B20 PtAl [P213] was studied in PBEsol, where its lowest optical phonon at the zone centre (negative if imaginary) equals 98.68 cm⁻¹, its mean linear thermal expansion coefficient at 300 K equals 9.252 10⁻⁶/K, its mean Grüneisen parameter at 300 K equals 2.155, its heat capacity at constant pressure at 300 K equals 46.42 J/(mol K) and its entropy at 298.15 K equals 61.90 J/(mol K).

Within PET-OMAD-S (machine-learned potential), RbScS2 [R-3m] is found to have a lowest optical phonon at the zone centre (negative if imaginary) of 87.64 cm⁻¹, a mean linear thermal expansion coefficient at 300 K of 16.62 10⁻⁶/K, a thermal expansion coefficient across the c axis at 300 K of 14.50 10⁻⁶/K, a thermal expansion coefficient along the c axis at 300 K of 20.85 10⁻⁶/K, a mean Grüneisen parameter at 300 K of 1.569 and a heat capacity at constant pressure at 300 K of 94.92 J/(mol K).

Within PET-MAD, quasi-harmonic to first order, at constant pressure (on a structure that the potential relaxed and DFT didn't), SrPbLaF7 [Cm] is found to have a heat capacity at constant pressure at 300 K by a learned potential of 228 J/(mol K).

zinc-blende LiI [F-43m] was studied in PBEsol, where its mean electronic relative permittivity equals 3.290, its mean linear thermal expansion coefficient at 300 K equals 19.57 10⁻⁶/K, its mean Grüneisen parameter at 300 K equals 0.789, its heat capacity at constant pressure at 300 K equals 46.82 J/(mol K), its entropy at 298.15 K equals 82.20 J/(mol K) and its long-wavelength refractive index (mean over directions) equals 1.814. In experiments on LiI (Fm-3m), the electronic permittivity is 3.8, the linear thermal expansion coefficient is 59.4 10⁻⁶/K (293 K), the Grüneisen parameter is 2.22 (298.15 K, thermodynamic), the heat capacity is 51 J/(mol K) (298.15 K, evaluated compilation) and the standard entropy is 85.7 J/(mol K) (298 K). In experiments on LiI (NaCl type, Fm-3m), the refractive index is 1.955 (at 589 nm, 291 K).

Li2Be2O3 [C2/m] was studied in PBEsol, harmonic, where its ratio of the lowest phonon gap's upper edge to its lower (1 if there is no gap) by PBEsol equals 1, its zero-point energy by PBEsol equals 95.0 meV per atom, its vibrational entropy at 298 K by PBEsol equals 77.7 J/(mol K) and its harmonic heat capacity at 298 K by PBEsol equals 108.5 J/(mol K).

Within PBEsol, shandite Ni3Pb2S2 (remark: doubtful: differences from other cells or methods may come from unequal k-meshes, smearings or other settings) is found to have a mean linear thermal expansion coefficient at 300 K of 16.79 10⁻⁶/K, a thermal expansion coefficient across the c axis at 300 K of 12.69 10⁻⁶/K, a thermal expansion coefficient along the c axis at 300 K of 25.00 10⁻⁶/K, a mean Grüneisen parameter at 300 K of 1.654, a heat capacity at constant pressure at 300 K of 166.25 J/(mol K) and an entropy at 298.15 K of 256.20 J/(mol K).

Pb2CdTe3 [P-3m1] was studied in PET-OMAD-S (machine-learned potential), where its lowest optical phonon at the zone centre (negative if imaginary) equals 47.87 cm⁻¹, its mean linear thermal expansion coefficient at 300 K equals 19.22 10⁻⁶/K, its mean Grüneisen parameter at 300 K equals 1.893, its heat capacity at constant pressure at 300 K equals 152.88 J/(mol K) and its entropy at 298.15 K equals 324.78 J/(mol K).

CaMgSi2O6 (calcium magnesium disilicate) [R-3] was studied in PBEsol, where its heat capacity at constant pressure at 300 K equals 165.5 J/(mol K), its entropy at 298.15 K equals 126.4 J/(mol K), its long-wavelength refractive index (mean over directions) equals 1.711 and its birefringence (extraordinary less ordinary index) equals -0.018. When CaMgSi2O6 (diopside) is measured, the refractive index is 1.68 (at 589 nm, single listed value). When CaMgSi2O6 (diopside, C2/c) is measured, the heat capacity is 166.8 J/(mol K) (298 K), the standard entropy is 34.2 cal/(mol K) (298 K) and the size of the birefringence is 0.029 (at 589 nm).

SrHgO2 [R-3m] was studied in PBEsol, where its entropy at 298.15 K equals 125.12 J/(mol K).

ThRu2SiC [Cmcm] was studied in PBEsol, quasi-harmonic to first order, at constant pressure, where its heat capacity at constant pressure at 300 K by PBEsol equals 108.5 J/(mol K).

Within a learned potential, harmonic, at constant volume, on a structure that the potential relaxed and DFT didn't, Zr3Pt3Sb4 [I-43d] (element: Sb) is found to have a harmonic heat capacity at 298 K by a learned potential of 239 J/(mol K).

Within PBEsol, LiMg [P-6m2] is found to have an entropy at 298.15 K of 57.26 J/(mol K).

Within PBEsol, quasi-harmonic to first order, at constant pressure, with the electrons' part, if any, PrPdP [P63/mmc] is found to have a heat capacity at constant pressure at 300 K by PBEsol of 72.3 J/(mol K).

Within PBEsol, harmonic, at constant volume, NaLaS4 [P4/nbm] (element: Na) is found to have a harmonic heat capacity at 298 K by PBEsol of 137.4 J/(mol K).

Li2AuSn [F-43m] (pressure: 16 GPa) was studied in PBEsol, where its lowest optical phonon at the zone centre (negative if imaginary) equals 168.7 cm⁻¹, its mean linear thermal expansion coefficient at 300 K equals 8.315 10⁻⁶/K, its mean Grüneisen parameter at 300 K equals 1.368, its heat capacity at constant pressure at 300 K equals 87.44 J/(mol K) and its entropy at 298.15 K equals 113.08 J/(mol K).

CuAuBe2 [Fm-3m] (element: Au) was studied in a learned potential, harmonic, on a structure that the potential relaxed and DFT didn't, where its ratio of the lowest phonon gap's upper edge to its lower (1 if there is no gap) by a learned potential equals 1.06, its zero-point energy by a learned potential equals 46.0 meV per atom, its vibrational entropy at 298 K by a learned potential equals 112.4 J/(mol K), its mean frequency of Au's vibrations by a learned potential equals 88 cm⁻¹ and its root-mean-square displacement of Au along one axis at 298 K by a learned potential equals 0.085 Å.

Within PET-OMAD-S (machine-learned potential), tungsten aluminium boride MAB phase (WAlB) is found to have a lowest optical phonon at the zone centre (negative if imaginary) of 132.2 cm⁻¹, a mean linear thermal expansion coefficient at 300 K of 6.687 10⁻⁶/K, a mean Grüneisen parameter at 300 K of 1.576, a heat capacity at constant pressure at 300 K of 58.86 J/(mol K) and an entropy at 298.15 K of 58.23 J/(mol K).

Within a learned potential, harmonic, on a structure that the potential relaxed and DFT didn't, CuZn2InO4 [P-3m1] is found to have a ratio of the lowest phonon gap's upper edge to its lower (1 if there is no gap) by a learned potential of 1.21, a zero-point energy by a learned potential of 60.9 meV per atom and a vibrational entropy at 298 K by a learned potential of 176.0 J/(mol K).

Within PBEsol, harmonic, K3Rh6Ge2Sb4 [I4/mmm] is found to have a ratio of the lowest phonon gap's upper edge to its lower (1 if there is no gap) by PBEsol of 1, a zero-point energy by PBEsol of 28.0 meV per atom, a vibrational entropy at 298 K by PBEsol of 555 J/(mol K) and a harmonic heat capacity at 298 K by PBEsol of 356 J/(mol K).

Cs3AgO [P63/mmc] (element: Ag) was studied in r2SCAN, harmonic, where its ratio of the lowest phonon gap's upper edge to its lower (1 if there is no gap) by r2SCAN equals 1.37, its zero-point energy by r2SCAN equals 15.5 meV per atom, its vibrational entropy at 298 K by r2SCAN equals 280.5 J/(mol K), its mean frequency of Ag's vibrations by r2SCAN equals 34 cm⁻¹, its mean force constant of Ag by r2SCAN equals 8 N/m and its root-mean-square displacement of Ag along one axis at 0 K by r2SCAN equals 0.0703 Å.

CsSiBr3 [R3m] was studied in PET-MAD, harmonic (on a structure that the potential relaxed and DFT didn't), where its ratio of the lowest phonon gap's upper edge to its lower (1 if there is no gap) by a learned potential equals 1.19, its zero-point energy by a learned potential equals 19.3 meV per atom, its vibrational entropy at 298 K by a learned potential equals 261.5 J/(mol K) and its harmonic heat capacity at 298 K by a learned potential equals 120.0 J/(mol K).

Within PBEsol, α-alane (aluminum trihydride) (AlH3) (pressure: 1.5 GPa) is found to have an entropy at 298.15 K of 30.332 J/(mol K). In the lab, AlH3 (hexagonal, R-3c) at ambient pressure shows a standard entropy of 30 J/(mol K) (298.15 K).

Within a learned potential, quasi-harmonic to first order, at constant pressure, on a structure that the potential relaxed and DFT didn't, MgRuSb [P4/nmm] is found to have a heat capacity at constant pressure at 300 K by a learned potential of 70.8 J/(mol K).

Within PET-OMAD-S (machine-learned potential), L12 AuPd3 [Pm-3m] is found to have a lowest optical phonon at the zone centre (negative if imaginary) of 125.1 cm⁻¹, a mean linear thermal expansion coefficient at 300 K of 11.32 10⁻⁶/K, a mean Grüneisen parameter at 300 K of 2.231, a heat capacity at constant pressure at 300 K of 98.08 J/(mol K) and an entropy at 298.15 K of 149.60 J/(mol K).

ZrCuSiP [P4/nmm] was studied in PBEsol, quasi-harmonic to first order, at constant pressure, with the electrons' part, if any, where its heat capacity at constant pressure at 300 K by PBEsol equals 90.8 J/(mol K).

Within a learned potential, harmonic, at constant volume, on a structure that the potential relaxed and DFT didn't, KPtTl [Pnma] is found to have a harmonic heat capacity at 298 K by a learned potential of 73.2 J/(mol K).

LaRu2Ge2 [I4/mmm] (element: Ge) was studied in r2SCAN, harmonic, where its ratio of the lowest phonon gap's upper edge to its lower (1 if there is no gap) by r2SCAN equals 1.07, its zero-point energy by r2SCAN equals 31.7 meV per atom, its vibrational entropy at 298 K by r2SCAN equals 166.0 J/(mol K), its mean frequency of Ge's vibrations by r2SCAN equals 201 cm⁻¹, its mean force constant of Ge by r2SCAN equals 192 N/m and its root-mean-square displacement of Ge along one axis at 0 K by r2SCAN equals 0.0374 Å.

perovskite lanthanum lutetium oxide (LaLuO3) was studied in PBEsol, harmonic, where its ratio of the lowest phonon gap's upper edge to its lower (1 if there is no gap) by PBEsol equals 1.09, its zero-point energy by PBEsol equals 50.3 meV per atom and its vibrational entropy at 298 K by PBEsol equals 129.0 J/(mol K).

Within PBEsol, quasi-harmonic to first order, at constant pressure, NaCl-type tin antimonide (SnSb) is found to have a heat capacity at constant pressure at 300 K by PBEsol of 51.2 J/(mol K).

diamond cubic Si [Fd-3m] was studied in PBEsol, where its mean linear thermal expansion coefficient at 300 K equals 2.281 10⁻⁶/K, its mean Grüneisen parameter at 300 K equals 0.389, its heat capacity at constant pressure at 300 K equals 19.97 J/(mol K) and its entropy at 298.15 K equals 19.64 J/(mol K). Experiment gives it a linear thermal expansion coefficient of 2.6 10⁻⁶/K (300 K), a Grüneisen parameter of 0.44 (diamond), a heat capacity of 20 J/(mol K) (diamond, 300 K) and a standard entropy of 18.8 J/(mol K) (diamond, 298 K).

Within PBEsol, wurtzite CdS [P63mc] (at 3 GPa) is found to have a lowest optical phonon at the zone centre (negative if imaginary) of 32.99 cm⁻¹, a mean Grüneisen parameter at 300 K of -0.008, a heat capacity at constant pressure at 300 K of 45.82 J/(mol K) and an entropy at 298.15 K of 72.40 J/(mol K). Experimentally, CdS (P63mc) at ambient pressure has a Grüneisen parameter of 0.61 (298 K) and a heat capacity of 47.6 J/(mol K) (300 K). Experimentally, CdS (hexagonal, P63mc) at ambient pressure has a standard entropy of 68.22 J/(mol K) (298.16 K, adiabatic calorimetry).

Within PBE, CaF2 (calcium difluoride) [Fm-3m] (pressure: 4 GPa) is found to have a lowest optical phonon at the zone centre (negative if imaginary) of 263.9 cm⁻¹, a mean linear thermal expansion coefficient at 300 K of 15.66 10⁻⁶/K, a mean Grüneisen parameter at 300 K of 1.675, a heat capacity at constant pressure at 300 K of 66.72 J/(mol K) and an entropy at 298.15 K of 67.50 J/(mol K). In the lab, CaF2 (Fm-3m) at ambient pressure shows a Grüneisen parameter of 1.83, a heat capacity of 67.03 J/(mol K) and a standard entropy of 68.83 J/(mol K) (298 K). In the lab, CaF2 (fluorite, Fm-3m) at ambient pressure shows a linear thermal expansion coefficient of 18.9 10⁻⁶/K.